NiRb$_{2}$HCl$_{6}$ in C2/m, No. 12 | r2SCAN+U+rVV10 shifted to the HSE06 gap | calculated energy difference ΔE (absorption onset minus band gap): 0.05 eV | direct absorption edge (α = 10 μm⁻¹): 2.31 eV | direct-transition absorption coefficient α(589 nm): 1.4 per μm | theoretical maximum power conversion efficiency of a 0.5 μm thick solar cell from direct absorption: 20.4 %
CeRa$_{3}$Se$_{7}$ in Imm2, No. 44 | r2SCAN+rVV10 | V$_{zz}$ at the Ce nucleus: -4.29 ×10²¹ V/m² | quadrupole asymmetry parameter for cerium: 0.21
Sc$_{2}$CeCs$_{2}$S$_{6}$ in C2/m, No. 12 | r2SCAN+rVV10 | calculated band gap: 1.41 eV
Ca2YSbO6 in R-3 | r²SCAN | phonon cutoff frequency: 739 cm⁻¹ | arithmetic mean of the phonon frequencies: 332 cm⁻¹ | Debye temp. (from avg. phonon frequency): 638 K | width of the widest forbidden frequency range between phonon bands: 68 cm⁻¹ | E$_{ZPE}$: 61.8 meV/atom | specific heat c$_{v}$ at 298 K: 0.509 J/(g K)
Al$_{2}$TiHf in Cmmm, No. 65 | rMS-RPBEl | cell volume per atom: 17.6 A^3/atom
Si$_{2}$TeS in Cc, No. 9, temperature: 900, bands: hse06, carriers: holes, doping: 19 | strained cells' levels (r2SCAN, without spin-orbit coupling) | hole deformation potential Ξ$_{h}$: 2.0 eV
Y$_{6}$TeO$_{12}$ in R-3, No. 148, (11-20) face, outermost layer Y, subsurface O | r²SCAN | surface energy γ: 1.40 J/m^2
ZnSrSb$_{2}$ in I4/mmm, No. 139 | r2SCAN+rVV10 | first-neighbor distance r(Zn–Sb): 2.75 Å | NN Sb–Sb separation: 3.09 Å | first-neighbor distance r(Sr–Sb): 3.41 Å
1T-PdSe$_{2}$, at 4 GPa | r2SCAN+D3(BJ) | cell volume per atom: 18.7 A^3/atom; vs expt.: PdSe2 (Pbca) at ambient pressure: volume = 21.20 Å³/atom (diffraction)
Pu$_{2}$FrCl$_{6}$ in C2/m, No. 12 | r2SCAN+rVV10 | absolute local spin moment on Pu including SOC: 4.92 μ_B | net spin magnetic moment including spin–orbit interaction: 10.72 μB per formula unit
InSb in P-6m2, No. 187 | HISS+SOC | calculated band gap: 0.00 eV; vs expt.: InSb (cubic, F-43m): band gap = 0.18 eV (300 K)
NpLa$_{2}$NaO$_{6}$ in P2$_{1}$/c, No. 14 | r2SCAN+U | V$_{zz}$ at the Na nucleus: 1.85 ×10²¹ V/m² | quadrupole asymmetry parameter for sodium: 0.16 | abs(C$_{Q}$) for Na: 4.65 MHz | highest-frequency Na NQR line: 2.34 MHz | V$_{zz}$ at the La nucleus: 18.8 ×10²¹ V/m² | quadrupole asymmetry parameter for lanthanum: 0.47
Pd$_{2}$Si in Pnma, No. 62 | r²SCAN | second-order elastic constant C$_{44}$: 66.4 GPa | second-order elastic constant C$_{55}$: 25.1 GPa | second-order elastic constant C$_{66}$: 100 GPa
NiPd$_{4}$Fe$_{4}$ in I4/mmm, No. 139, (110) face, 11.4 Å film | HSE06 | calculated band gap: 0.00 eV
Li$_{2}$NaKSe$_{2}$ in P4mm, No. 99 | r²SCAN | calculated minimum direct energy gap: 2.910 eV
NiScTeO6 in P42nm | r2SCAN+U | absolute local spin moment on Ni including SOC: 1.11 μ_B